Computed values

compound  space group  system  method  theoretical energy gap [eV]  experimental value
AgCrHfS4  Imma  -  HSE06  1.63  -
TlBe2VF8  R-3  -  HSE06  3.80  -
Au2Lu  P6/mmm, No. 191  uniaxially strained by +3.6% along [0001], zero transverse strain  HSE06  0.00  -
C4H4BrCu3N6  P-1, No. 2  -  HSE06  3.46  -
Mg2Pb3S5  C2/m, No. 12  cell parameters taken from Pb3Cd2S5  HSE06  1.75  -
ordered Sc0.5Al0.5N  R-3m, No. 166  16 GPa  DD-r²SCANH  1.86  -
BNOSr  P-1, No. 2  -  HSE06  4.73  -
Cs2GeF2Br3Cl  Fmm2  -  AM05  2.45  -
Fr2Nb2O7Ra  C2/m, No. 12  -  HSE06  3.76  -
Co3Sr  R-3m, No. 166  cell parameters taken from SrCu3  HSE06  0.00  -
AlPt  P4/mmm  -  LAK  0.00  AlPt (cubic chiral B20 (FeSi type), P213): band gap 0 eV (metallic, no gap)
Al4AsPSb2  P-4m2, No. 115  -  HSE06  1.29  -
Sc2Se  I4/mmm, No. 139  -  HISS  0.00  -
BePo  F-43m, No. 216  start: HSE06  GW (G0W0 from HSE06)  2.57  -
CsHfN4Re  Pna2_1, No. 33  -  HSE06  2.91  -
IrO3  P6_322, No. 182  -  HSE06  0.00  -
Sc3SnTe2  C2/m  -  HSE06  0.00  -
RbHg2AlSe4  I222  -  HSE06  2.05  -
CuMoC2O4NH5  P-1, No. 2  -  HSE06  3.64  -
AlGa2Hg2InS8  C2, No. 5  -  r2SCAN  2.04  -
AsRu3  Pm-3n, No. 223  cell parameters taken from Fe3As  HISS  0.00  -
MgRbTe3U  P2_1/m, No. 11  -  HSE06  0.89  -
gamma′-AlNi3  Pm-3m, No. 221  ε_biax = +1.6% in the (001) plane  HSE06  0.00  unstrained AlNi3 (Cu3Au type, Pm-3m): band gap 0 eV (a metal, no gap)
AlLaS3  R-3c, No. 167  under uniaxial strain of -3% in the [1-100] direction  PBEsol  1.29  -